First-principles data

crystal & space group & system & functional & result & observed \\
\hline
Sc$_2$Au$_2$Zn$_{15}$ & R$\bar{3}$m & - & r2SCAN & reflectance (450 nm) 57 %; reflectance (550 nm) 54 %; reflectance (633 nm) 55 %; reflectance (650 nm) 55 % & - \\
EuCuSb & P6$_3$/mmc & - & r2SCAN & states at the Fermi level 0.26 per eV per atom & - \\
SrMnO3 & Pm-3m & - & r2SCAN & computed band gap 0.96 eV & SrMnO3 (4H hexagonal perovskite, P63/mmc): band gap = 2.5 eV (film, UV-Vis transmission) \\
Rb$_2$MnFeC$_6$N$_6$ & Fm$\bar{3}$m & -1% uniaxial strain along [111] & PET-OMat-S (machine-learned potential) & energy relative to the unstrained cell 0.055 meV/atom; uniaxial stress, positive in tension -0.226 GPa & - \\